Computed values

At the r2SCAN+rVV10 level, D03 LaMg₃(100) on a tetragonal Pb₂ZrTiO₆(110) [perovskite (100)] substrate shows a shortest film–substrate distance of 2.09 Å.
At the r2SCAN+rVV10 and PBEsol+U level, nickel phosphorus trisulfide (NiPS₃) (space group C2/m) shows an optical dielectric constant of 7.97, an ionic permittivity of 1.60, a refr. index of 2.82, a Δn of 0.876, a below-gap reflectance of 0.227 and an α_e of 15.4 Å³ per formula unit.
According to r²SCAN, Cd₅ZnS₃Se₃ (space group P3m1) (-1.5% biaxial strain in the (10-10) plane) has a hole conductivity effective mass (directional harmonic mean) of 0.344 mₑ, a strain energy per atom of 3.216 meV atom⁻¹ and a mean in-plane stress σ_∥ (positive = tensile) of -1.191 GPa.
According to HSE06, as a correction to r2SCAN+rVV10, a (001)-oriented surface of NaBaBi(BO₃)₂ (space group P1̄) (against: Si) has a surface HSE06-calculated ionization energy (IE) of 5.23 eV and a surface electron affinity (EA) from the HSE06 hybrid functional of 0.47 eV.
Experimentally, unstrained LaAlO3 (R-3c) has a refractive index of 2 (single crystal, at 611 nm). Experimentally, unstrained LaAlO3 (perovskite, R-3c) has an electronic permittivity of 4.51 (single crystal, FTIR reflectivity with factorized TO-LO fit). According to r2SCAN+D3(BJ)-ATM, rhombohedral perovskite lanthanum aluminate (-4.5% biaxial strain in the (0001) plane) has a lowest zone-center optical phonon frequency (negative if imaginary) of 157.9 1/cm, a mean clamped-ion dielectric constant of 4.465, a zero-frequency electronic refractive index (directional average) of 2.113 and a signed birefringence (n_ε − n_ω) of -0.002.
According to r2SCAN+U, CsVF₄ (space group P2/c) has an average Cs Bader charge of 0.93 e, an average V Bader charge of 2.13 e and an average F Bader charge of -0.77 e.
At the optPBE-vdW level, ZrRuFeGe (space group F4̄3m) shows a formation energy from the elements of -0.43 eV atom⁻¹.
At the r²SCAN level, KRhNp2S4 (space group Cmcm) shows a DOS at the Fermi level (SOC included) of 0.30 per eV per atom.
According to r²SCAN, Ta₅WMo₄ (space group P4/mmm) has an incompressibility of 244 GPa.
According to r²SCAN, Mg₂Ag₆Zn (space group P4₂/mnm) has an ε″ (interband, 0.5 eV) of 230, an ε″ (interband, 0.75 eV) of 83, an ε″ (interband, 1 eV) of 28, an ε″ (interband, 1.25 eV) of 12, an ε″ (interband, 1.5 eV) of 6.6 and an ε″ (interband, 2 eV) of 3.1.
At the r2SCAN+DMFT at 600 K with a fixed double counting level, Tc₃Mn₂C (space group P4₁32) (double counting: fixed, bands: r2scan, kelvin: 600) shows a spectral weight on magnetic ions normalised to the total at the poorer edge of the DMFT energy gap, assigned 0 if there is no gap or a broad band sets it of 0.00 %.
According to r2SCAN+rVV10 with HSE06 band edges, a X₁-La₂SiO₅(100)/rhombohedral BaTiF₆(101̄0) junction has a valence band step from the substrate to the film of 3.52 eV and a conduction band step from the substrate to the film of 3.13 eV.
According to r2SCAN+rVV10 with HSE06 band edges, P-3m1 SrMg2Sb2(10-11) on Pnma Ca2Ge(100) has a valence band step from the substrate to the film of -0.608 eV and a conduction band step from the substrate to the film of -0.00793 eV.
Measurements on Re (P63/mmc) find a band gap of 0 eV (a metal, no gap). At the r²SCAN level, hcp Re (space group P63/mmc) shows a theoretical band gap of 0.00 eV.
According to HSE06, Cd₂Sn₂As₃P (space group C2) has a theoretical band gap of 0.50 eV.
According to HSE06, a Zr substitutional on Bi (ZrBi) in bismuth thiophosphate (BiPS₄) (space group Ibca) (site 8e at 0 0.25 0.11) (remark: further charges may be stable) has an E(+/0) - E_VBM of 2.19 eV and an E_CBM - E(+/0) of 0.10 eV.